Computed values

[r2SCAN+rVV10 with HSE06 band edges] Cs2Ni3S4 (P63/mmc, no. 194), F substituting for S, site 4f at 1/3 2/3 0.65: donor level (+/0) above E_v = 0.82 eV, donor level (+/0) below E_c = 1.56 eV, acceptor level (0/-) above E_v = 1.97 eV, acceptor level (0/-) below E_c = 0.41 eV
[r2SCAN meta-GGA] KMg(SO4)2 (P-1, no. 2): electron effective mass at 12° from [10−1] = 0.84 m₀, electron effective mass at 8° from [1−10] = 6.5 m₀, electron effective mass at 5° from [111] = 11 m₀
[r2SCAN + spin-orbit coupling] HZO (I41/a, no. 88), holes in the valence band: largest ratio of power factor to scattering time at 300 K = 52 ×10¹⁰ W/(m K² s), largest ratio of power factor to scattering time at 600 K = 86 ×10¹⁰ W/(m K² s), largest ratio of power factor to scattering time at 900 K = 100 ×10¹⁰ W/(m K² s)
[HSE06 hybrid DFT] InPS4 (P-42c, no. 112): calculated E_g = 3.26 eV [observed: InPS4 (I-4): band gap = 3.44 eV]
[r2SCAN meta-GGA] Zr2PdZn2 (P4/mbm, no. 127): unscreened intraband plasma energy = 3.34 eV, minimum principal-axis bare plasma energy ħω_p,min = 2.37 eV, lowest plasmon excitation energy = 14.50 eV, LSPR quality factor −ε′/ε″ (λ = 633 nm) = 0.13, absorptance averaged over the solar spectrum in the opaque limit = 44 %, visible transmittance T_vis at a film thickness of 10 nm = 27 %
[r2SCAN+rVV10] NbW2S3Se3 (P3m1, no. 156), neutral vacant Se site (site 1 of 3), 36-atom cell: average nearest-neighbor outward relaxation at the defect site = 0.139 Å, maximum atomic displacement in the host lattice = 0.330 Å
[r2SCAN meta-GGA] HfNbInC (P-3m1): C11 = 305 GPa, C12 = 77.2 GPa, C13 = 86.0 GPa, C33 = 276 GPa, C44 = 102 GPa, C14 = 2.1 GPa
[r2SCAN + spin-orbit coupling] Ag2S3 (Fdd2) (remark: The undoped crystal's own electrons and holes change the coefficient by 10 μV/K or more up to 10¹⁸ per cm³ at 900 K, and the second set's often at heavier doping and lower temperature too. Those values hang on the gap, and on giving electrons and holes the same relaxation time. r2SCAN usually makes a gap too narrow. HSE06 gives these bands a gap of 1.71 eV): intrinsic σ/τ at 600 K = 0.00035 ×10¹⁸ per Ω m s, intrinsic σ/τ at 900 K = 0.016 ×10¹⁸ per Ω m s
[perturbation theory (r2SCAN)] GaAlSb2 (P-4m2, no. 115): electronic relative permittivity ε_el provided to AMSET = 12.4
[r2SCAN meta-GGA] (100) Ta3NbP4 surface (Imm2, no. 44), 8.2 Å film: DOS within ~0.2 eV of E_F = 0.411 states/eV per atom
[r2SCAN with HSE06 band edges] SrBiO3 (P21/c, no. 14), vacant Bi site, site 2d at 0.5 0 0.5 (remark: further charges may be stable): transition level (3+/+) above E_v = 0.52 eV, transition level (3+/+) below E_c = 0.68 eV, transition level (+/3-) above E_v = 0.63 eV, transition level (+/3-) below E_c = 0.56 eV
[r2SCAN meta-GGA] Y2AlSn2 (Immm, no. 71): Bader volume averaged over Y sites = 18.0 Å³, Bader volume averaged over Al sites = 21.0 Å³, Bader volume averaged over Sn sites = 35.0 Å³
[r2SCAN+rVV10] P-4m2 Ga2AsP(112) [zincblende (110)] on Fd-3m La2Zr2O7(110): W_sep = 0.845 J m⁻², closest atomic contact across the interface = 1.92 Å, interfacial dipole energy = 1.62 eV
[r2SCAN meta-GGA] Sc12ZnAl3 (P4/mmm, no. 123): average Bader charge of Sc = 0.93 e, average Bader charge of Zn = -2.33 e, average Bader charge of Al = -2.38 e
[DFT (PBEsol)] Na2BaSrSb2 (P-4m2): static relative permittivity = 10.7
[DFT (PBEsol)] Y2PdCuAl4 (Amm2, no. 38): intrinsic resistivity at 300 K = 26.6 uOhm cm